formula  space group  functional  incompressibility [GPa]  expt.
pyrochlore Yb2Ti2O7  -  r2SCAN+D4  206  bulk modulus = 219 GPa (high-pressure X-ray diffraction)
Zr2GaN  P63/mmc  DFT (PBEsol)  158  -
CoIn8  P-62m  r2SCAN meta-GGA  48  -
Sr4ZnS5  I4/mmm  HSE06 hybrid DFT  52  -